Q: What does a Pourbaix diagram (r²SCAN+rVV10, with tabulated energies of ions and oxides) give for monoclinic Bi2Si2O5 [C2, #5]?
A: The largest share of its atoms other than O and H that dissolve or leave as gas at pH 7 from −0.7 to 0.7 V is 50 %, the volume of the solids with oxygen that it turns into where it is least stable at pH 7 from −0.7 to 0.7 V, over its own is 0.0 and the largest driving force to decompose in water at pH 7 from −0.7 to 0.7 V is 0.63 eV per atom.